## MgCdZn2S4 in P-42m
SevenNet-0 (machine-learned potential) results
lowest optical phonon at the zone centre (negative if imaginary): 76.57 cm⁻¹

## CrV3Zr4Ge4 in #12, at 15 GPa
GGA-PBEsol results
volume: 15.0 Å³ per atom

## NiGe2 in Fm-3m
GGA-PBEsol results
elastic constant C44: 36.87 GPa
Poisson's ratio (Hill average): 0.371
longitudinal speed of sound in a polycrystal: 4.829 km/s
transverse speed of sound in a polycrystal: 2.186 km/s
elastic Debye temperature: 296.4 K

## chalcopyrite CuGaSe2 in I-42d
DFT-LDA results
bulk modulus: 78 GPa
experiment: bulk modulus 71 GPa (chalcopyrite)

## LaOF in #129
HSE results
theoretical least direct gap: 6.14 eV
theoretical band gap with spin-orbit coupling: 6.12 eV

## Ag25Bi3O18 in P-3, interstitial H, in equilibrium with the phases into which the crystal would decompose
r2SCAN with HSE06 band edges results
remark: further charges may be stable
formation energy with Fermi level at valence band top (charge +1): -0.44 eV
formation energy with Fermi level at valence band top (charge -1): 1.53 eV

## ordered PbS0.5Te0.5 in #160
GGA-PBEsol results
electron effective mass: 0.12 electron masses

## Mg2CdTeSe2 in Cmc21
HSE results
theoretical least direct gap: 2.82 eV

## NiLi4SbO6 in #5
r2SCAN+U results
energy above hull: 2 meV/atom
density: 4.70 g/cm³
formation energy with spin-orbit coupling: -1.903 eV/atom

## Cu2O in P21/m
r2SCAN + SOC results
remark: The undoped crystal's own electrons and holes change the coefficient by 10 μV/K or more up to 10²⁰ per cm³ at 300 K, up to 10²⁰ at 600 K and up to 10²¹ at 900 K, and the second set's often at heavier doping and lower temperature too. Those values, of which some even have their sign reversed, hang on the overlap, and on giving electrons and holes the same relaxation time. r2SCAN can close a real gap. HSE06 gives these bands a gap of 0.35 eV
undoped carriers of each sign (300 K): 4.4e+19 per cm³
undoped carriers of each sign (600 K): 5.5e+19 per cm³
undoped carriers of each sign (900 K): 7.5e+19 per cm³

## ordered MgSe0.5Te0.5 in #156, +2.25% shear strain between [0001] and [1-100]
GGA-PBEsol results
lowest optical phonon at the zone centre (negative if imaginary): 45.10 cm⁻¹
mean lattice thermal conductivity at 300 K: 7.823 W/(m K)
lattice thermal conductivity across the c axis at 300 K: 8.369 W/(m K)
lattice thermal conductivity along the c axis at 300 K: 6.730 W/(m K)
mean lattice thermal conductivity at 300 K with a single isotope of each element: 8.143 W/(m K)

## Nb8PtS20 in #12
r2SCAN+rVV10 results
formation energy: -1.10 eV per atom

## Hf5YN6(010) surface in #12, 14.5 Å film
HSE results
remark: doubtful
density of states within about 0.2 eV of the Fermi level: 0.280 states/eV per atom

## C7H12O10SZn in #9
r2SCAN+rVV10 results
elastic constant (C11): 44.0 GPa
elastic constant (C12): 23.5 GPa
elastic constant (C13): 23.2 GPa
elastic constant (C22): 42.2 GPa
elastic constant (C23): 28.9 GPa
elastic constant (C33): 39.4 GPa

## CdNi4Lu(100) surface in #216, terminated by half a layer of Lu over 2 Ni
r²SCAN results
outer atoms move out from slab middle (Lu): -0.26 Å

## Co2FeGe2 in #51
GGA-PBEsol results
electron phonon coupling lambda (carriers by spin, minority): 0.50
transport electron phonon coupling (carriers by spin, minority): 0.46

## AlGa2Pd2Ba in #63
r²SCAN results
elastic constant (C11): 122 GPa
elastic constant (C12): 70.9 GPa
elastic constant (C13): 51.1 GPa
elastic constant (C22): 137 GPa
elastic constant (C23): 62.8 GPa
elastic constant (C33): 164 GPa

## AlAgSeS in #9, Si incorporated on the Al sublattice (SiAl)
r2SCAN with HSE06 band edges results
unpaired electrons (charge +1): 0.00
unpaired electrons (charge 0): 1
unpaired electrons (charge -1): 0.00

## Al2AuPt9 in #123
r²SCAN results
nearest neighbours (Pt–Al): 2.67 Å
nearest neighbours (Pt–Pt): 2.73 Å
nearest neighbours (Pt–Au): 2.76 Å

## IrTi on amorphous HfO2
r2SCAN with HSE06 band edges results
remark: a learned potential made the glass; doubtful
hole barrier: 3.988 eV

## Li3TlTiS4 in P-43m, F on S's site
r2SCAN+rVV10 with HSE06 band edges results
emission width at 300 K (hole capture at charge 0): 0.42 eV

## YAgSe2 in P212121, As on Se's site, site 4a at 0.23 0.59 0.73, in the growth that favours it most
r2SCAN with HSE06 band edges results
formation energy with Fermi level at valence band top (charge -1): 2.22 eV

## NbLi2O2N in #15
r²SCAN results
hole mass (at 2° from [101]): 0.33 m_e
hole mass (along b): 1.6 m_e
hole mass (at 3° from [10−1]): 5.7 m_e

## C24H56BiI9N4 in P-1, +1.5% uniaxial strain along [010]
HISS results
theoretical band gap: 3.17 eV
experiment: unstrained C24H56BiI9N4 (P-1): optical gap 1.58 eV (absorption onset)